Q: What does HSE06 give for Rb₄HI₂Cl [#10]?
A: The theoretical band gap is 4.6 eV.

Q: What does r²SCAN give for Pb₄Au₃Cs [#63]?
A: The theoretical band gap is 0.0 eV.

Q: What does HSE06 give for Ga2Te2S [Imm2]?
A: The theoretical band gap is 2.2 eV.

Q: What does r2SCAN+rVV10 give for Mn₂ZnSiS₅ [#35]?
A: The theoretical band gap is 2.3 eV.

Q: What does HSE12s give for Au₇Co [#139]?
A: The theoretical band gap is 0.0 eV.

Q: What does AM05 give for TaW2 [Fd-3m]?
A: The theoretical band gap is 0.0 eV.

Q: What does HSE06 give for SnMgN [#12]?
A: The theoretical band gap is 0.0 eV.

Task: estimate the GW (G0W0@r2SCAN) result for ZnAl2Te4 [I-4].
Answer: theoretical band gap 2.9 eV

Q: What does HSE06 give for MoNaFr₂Cl₆ [#225]?
A: The theoretical band gap is 3.6 eV.

Task: estimate the an optimally tuned hybrid with spin-orbit coupling result for ZnSb2O6 [P42/mnm].
Answer: theoretical band gap 3.5 eV
Measurements on it find a band gap of 3.35 eV (powder, UV-vis diffuse reflectance).

Q: What does HSE06 give for gallium orthovanadate [#12]?
A: The theoretical band gap is 3.5 eV.

Task: estimate the HISS result for MgTi₂ [#139].
Answer: theoretical band gap 0.0 eV